ordered AuGaSe0.5S1.5 (space group C2) by r2SCAN+SOC -> valence spin splitting 93 meV, valence spin splitting coefficient α 0.51 eV Å, conduction spin splitting 7 meV, conduction spin splitting coefficient α 0.31 eV Å
titanite-type CaGe2O5 (space group C2/c) by r2SCAN -> mean distance from Ge to its 4 nearest neighbours 1.816 Å
Ag2HgSiTeS3 (space group Cm) by r2SCAN+SOC -> valence spin splitting 16 meV, conduction spin splitting 19 meV, conduction spin splitting coefficient α 0.57 eV Å
Ba2K2OTe2 (space group I4/mmm) by r2SCAN -> density 4.07 g/cm³, energy above competing phases 55 meV/atom, cohesive energy 3.77 eV/atom
Ta2Ga3Al4 (space group C2/m) by r2SCAN -> nearest neighbours (Ga–Ga) 2.66 Å, nearest neighbours (Ta–Ga) 2.67 Å, nearest neighbours (Al–Al) 2.68 Å
Li5Rb2B7O14 (space group Ama2) by r2SCAN -> elastic constant (C44) 36.5 GPa, elastic constant (C55) 45.5 GPa, elastic constant (C66) 8.1 GPa
AgInP2Se6 (space group P-31c), In vacancy, in the growth that favours it most by r2SCAN+rVV10 with HSE06 band edges -> formation energy with Fermi level in mid gap 0.90 eV
HfSrK2H8 (space group I-4) by r2SCAN -> mean electron effective mass 0.85 m_e
Mo2GaCuO8 (space group C2/c) by r2SCAN -> quadrupole coupling size (Ga) 10.3 MHz, highest NQR line (Ga) 5.52 MHz, field gradient Vzz (Mo) 8.38 ×10²¹ V/m², field gradient's asymmetry (Mo) 0.69, quadrupole coupling size (Mo) 4.46 MHz, highest NQR line (Mo) 1.24 MHz
MnZn2TeO6 (space group C2/c) by r2SCAN+U -> rms displacement at 298 K (Te, a) 0.065 Å, rms displacement at 298 K (Te, b) 0.059 Å, rms displacement at 298 K (Te, c) 0.056 Å, rms displacement at 298 K (O, a) 0.090 Å, rms displacement at 298 K (O, b) 0.082 Å, rms displacement at 298 K (O, c) 0.079 Å
AlMg2Ca5 (space group Pbam) by r2SCAN -> colour CIELAB (L*) 85, colour CIELAB (a*) -2, colour CIELAB (b*) 7, colour CIELAB (C*) 7
Ga2Ta4N (space group Pbam) by r2SCAN -> volume 15.4 Å³/atom
HgKIBr2 (space group P21/m) by HSE06 -> computed least direct gap 3.01 eV, computed band gap with spin-orbit coupling 2.89 eV, computed least direct gap with spin-orbit coupling 2.89 eV
IrNaS2 (space group P-3m1) by TM -> volume 17.7 Å³/atom
CuZnGa (space group F-43m) by r2SCAN -> states at the Fermi level per eV per atom of its element (Cu 3d) 0.080, states at the Fermi level per eV per atom of its element (Zn 3d) 0.012, states at the Fermi level per eV per atom of its element (Ga 4s) 0.070, states at the Fermi level per eV per atom of its element (Ga 4p) 0.53
trigonal antimony triiodide, Se substituting for I (Se_I), host decomposition products as atomic reservoirs by r2SCAN+rVV10 with HSE06 band edges (remark: further charges may be stable) -> formation energy with Fermi level at valence band top (charge +3) 0.99 eV, formation energy with Fermi level at valence band top (charge +2) 0.96 eV, formation energy with Fermi level at valence band top (charge +1) 1.24 eV, formation energy with Fermi level at valence band top (charge -1) 1.54 eV
LaSrAsTe (space group R3m) by r2SCAN+rVV10 -> isochoric specific heat at 298 K 0.226 J/(g K)
ScCeSi (space group I4/mmm) by r2SCAN -> reflectance (450 nm) 46 %, reflectance (550 nm) 46 %, reflectance (633 nm) 50 %, reflectance (650 nm) 50 %
NiF3 (space group Pm-3m), on the lattice of TiF3 by SevenNet-l3i5 (machine-learned potential) -> lowest optical phonon at the zone centre (negative if imaginary) 148.5 cm⁻¹
Zn2Pd2La3Si4 (space group Immm) by r2SCAN -> interband ε2 (0.5 eV) 68, interband ε2 (0.75 eV) 36, interband ε2 (1 eV) 18, interband ε2 (1.25 eV) 14, interband ε2 (1.5 eV) 15, interband ε2 (2 eV) 14
Cu2Rb6O5 (space group Cm) by r2SCAN shifted to the HSE06 gap -> computed onset above band gap 0.00 eV, onset of direct absorption at 10 per μm 2.80 eV, direct absorption at 589 nm 0.00 per μm, efficiency of an ideal solar cell 0.5 μm thick by direct absorption 7.6 %
Fe5Al4Si (space group P4/mmm), (100) surface, ending in Al4Si over 5 Fe by r2SCAN -> work function 3.48 eV
GaVHf (space group Imma) by r2SCAN -> density of states within about 0.4 eV of the Fermi level 0.876 states/eV per atom
ordered In0.6Ga0.4As (space group I-4m2) by PBEsol (remark: without LO-TO splitting) -> highest zone-center phonon frequency 251 cm-1; vs experimental value: In0.6Ga0.4As (alloy, F-43m): highest zone-centre phonon = 255 cm⁻¹ (far-infrared reflectivity)
C18H18N8NiO2 (space group P-1) by r2SCAN+rVV10 -> bulk modulus 15 GPa
Ca2Pt2ZnSn3 (space group Cm) by r2SCAN -> width of hyperbolic range 0.00 eV, mean interband ε2 from 800 to 2500 nm 28
YRh2(111)/InSe(0001) [P-6m2] by r2SCAN+rVV10 (remark: this method failed a lab check: work of separation) -> work of separation 1.77 J/m²
ordered Na0.8Li0.2NiO2 (space group C2/m) by r2SCAN+U -> electron density of states mass 4.4 m_e, effective density of conduction states at 300 K 2.3e+20 per cm³, distance to the next conduction band of its spin 0.12 eV, hole mass 3.1 m_e, hole density of states mass 3.8 m_e, effective density of valence states at 300 K 1.9e+20 per cm³
Mg3RhSn (space group Cmcm) by r2SCAN -> mean Bader charge (Mg) 1.50 e, mean Bader charge (Rh) -3.11 e, mean Bader charge (Sn) -1.39 e
c-BN(110) on top of cubic GeTe(110) by r2SCAN+rVV10 with HSE06 band edges -> valence offset (film less substrate) -3.44 eV, conduction offset (film less substrate) 2.07 eV
Zr78Ni22 metallic glass by r2SCAN (remark: a learned potential made the glass) -> density 6.89 g/cm³
Ni2Sc3 (space group R-3) by r2SCAN -> formation energy -0.35 eV/atom